Ca₃GeSe₄ (space group Pmm2), migration of the Ca vacancy, ion charge: 2, path: the easiest that leads in all three directions; r²SCAN+rVV10 on a learned potential's paths; 3D migration energy E_m restricted to the mobile ion's regular lattice sites 3.57 eV
Cu2Sb-type AlMnGe; HSE06; calculated VBM–CBM gap 0.00 eV [observed: band gap 0 eV (metallic, no gap)]
MoGaNa₂F₈ (space group Cmmm); r²SCAN+U; magnetic moment per atom 0.25 μB per atom
Zn₂Si₂SbAs₃ (space group C2); r2SCAN; bulk modulus B 70.8 GPa
Pb2GdTaO6 (space group C2/m); r2SCAN; magnetic moment per atom 0.70 μB per atom
Ni₃Si (100) deposited on Ag₂SiS₃ (001); r²SCAN+rVV10 with HSE06 band edges (remark: this method failed a lab check: a barrier's change between two metals on one substrate); n-type barrier height 1.21 eV; p-type barrier height 1.30 eV
ZnMg₃Se₄ (space group P-43m); r²SCAN+rVV10; number of 3d electrons per zinc atom in filled states 10; band center ε_3d − E_VBM of occupied Zn states -5.75 eV; number of 4p electrons per selenium atom in filled states 5.4; band center ε_4p − E_VBM of occupied Se states -1.57 eV
NpCuTlS₃ (space group Cmcm); HSE06; calculated VBM–CBM gap 1.68 eV